{"formula": "TiGe2(111) deposited on Pd(111)", "xc": "r²SCAN+rVV10", "work of separation [J/m²]": 3.37, "shortest distance across [Å]": 2.32, "contact potential [eV]": -0.86}
{"formula": "CuFe2V3O12", "sg": "P-1, triclinic", "xc": "r²SCAN+U", "elastic constant (C44) [GPa]": 27.1, "elastic constant (C55) [GPa]": 38.9, "elastic constant (C66) [GPa]": 30.3, "elastic constant (C14) [GPa]": 0.4, "elastic constant (C15) [GPa]": -11.1, "elastic constant (C16) [GPa]": -1.2}
{"formula": "Au2In2Ga", "sg": "P21/m, monoclinic", "xc": "r2SCAN meta-GGA", "mean Bader basin volume (Au) [Å³]": 26.6, "mean Bader basin volume (In) [Å³]": 21.0, "mean Bader basin volume (Ga) [Å³]": 19.1}
{"formula": "SrMg7Al5", "sg": "Cm", "xc": "r2SCAN meta-GGA", "lattice constant a [Å]": 11.44, "lattice constant b [Å]": 9.904, "lattice constant c [Å]": 5.630}
{"formula": "Sr2FeO4", "sg": "P21/c", "xc": "r²SCAN+U shifted to the HSE06 gap", "refractive index at 589 nm (nearly perpendicular to the ab plane)": 2.04, "refractive index at 589 nm (along b)": 2.18, "refractive index at 589 nm (at 7° from a)": 2.26}
{"formula": "Nb2Co2Al", "sg": "P4/mbm, tetragonal", "xc": "r2SCAN meta-GGA", "shear modulus [GPa]": 84.8, "Young's modulus [GPa]": 219, "Poisson ratio": 0.29, "density [g/cm³]": 7.57, "hydrostatic bulk modulus [GPa]": 178, "universal anisotropy index": 0.12}
{"formula": "Sr2NbMoO6", "sg": "C2/m, monoclinic", "xc": "HSE06 hybrid DFT", "sizes of the largest moments within atomic spheres (Mo) [μB]": 1.58}
{"formula": "Cu2SiO5", "sg": "P21, monoclinic", "xc": "r2SCAN meta-GGA", "computed band gap [eV]": 0.26}
{"formula": "tetragonal perovskite TiSnO3", "case": "(100) slab", "xc": "r²SCAN+U+rVV10", "surface energy [J/m2]": 0.90}
{"formula": "delafossite ScCuO2", "sg": "R-3m", "case": "+4.5% biaxial strain in the (11-20) plane", "xc": "HSE06 hybrid DFT", "strain normal to the (11-20) plane [%]": -2.733}
{"formula": "BFO", "sg": "R3m, rhombohedral", "xc": "r²SCAN+U shifted to the HSE06 gap", "refractive index at long wavelengths": 2.36, "electronic permittivity": 5.55, "refractive index at 589 nm": 2.46, "birefringence at long wavelengths": 0.053, "birefringence at 589 nm": 0.074, "Abbe number": 18, "measured": "BiFeO3 (R3c): refractive index 3.22 (at 600 nm, 298 K, polycrystalline film, spectroscopic ellipsometry); BiFeO3 (R3c): size of the birefringence 0.34 (at 550 nm, optically negative, 297 K, retardation measured on an oblique cut)"}
{"formula": "Ba4Ir2O9", "sg": "P-3m1, trigonal", "case": "temperature: 300 K", "xc": "r2SCAN meta-GGA", "cubic forces at classical thermal displacements percent of harmonic": 16, "four phonon percent of heat carrying phonons scattering": 10, "tunnelling percent of conductivity": 15}
{"formula": "Y2GaTe", "sg": "R-3m, rhombohedral", "case": "(11-20) slab, slab thickness = 10.1 Å", "xc": "TM", "density of states within about 0.2 eV of the Fermi level [states/eV per atom]": 0.581}
{"formula": "Zn5Se4S", "sg": "R3m, rhombohedral", "xc": "r²SCAN+rVV10", "volume [Å³/atom]": 21.8}
{"formula": "AgNiInF6", "sg": "P-31c, trigonal", "case": "temperature: 300 K", "xc": "r²SCAN+U", "lattice thermal conductivity (a) [W/(m K)]": 1.8, "lattice thermal conductivity (b) [W/(m K)]": 1.8, "lattice thermal conductivity (c) [W/(m K)]": 0.96}
{"formula": "Cs2P3(111) deposited on CaO(100), lattice match 2", "xc": "r²SCAN+rVV10", "work of separation [J/m²]": 0.293, "shortest distance across [Å]": 3.15, "interface dipole [eV]": -0.173}